- Pb3SnS4 (space group C2/c): HSE06 cell volume per atom 26 Å3/atom
- Sr2CaSbBr3 (space group P4/mmm): PBEsol+D3 cell volume per atom 34 Å3/atom
- La4In2O (space group I4/mmm): r²SCAN cell volume per atom 30 Å3/atom
- Hf8Pd4As3P (space group Cm): PET-OMat-S (machine-learned potential) cell volume per atom 19 Å3/atom
- ZrAuGe2 (space group P4/mmm): LDA cell volume per atom 17 Å3/atom
- YMgZn3 (space group Cmcm): r²SCAN cell volume per atom 19 Å3/atom
- Hf2Te2Se5S3 (space group P1): SevenNet-l3i5+D3(BJ) (machine-learned potential) cell volume per atom 24 Å3/atom
- SnGe5C2 (space group Pmm2): GFN1-xTB (tight binding) cell volume per atom 19 Å3/atom
- YBiV2O8 (space group I-4m2): r²SCAN cell volume per atom 14 Å3/atom
- HfZrSe3Te (space group P3m1), under uniaxial strain of -2.25% in the [1-100] direction: rev-vdW-DF2 cell volume per atom 26 Å3/atom
- TiTaMo6 (space group Amm2): r²SCAN cell volume per atom 16 Å3/atom
- ZnSiO3 (space group R-3): r²SCAN cell volume per atom 15 Å3/atom; vs observed: ZnSiO3 (C2/c): volume = 11.05 Å³/atom (diffraction)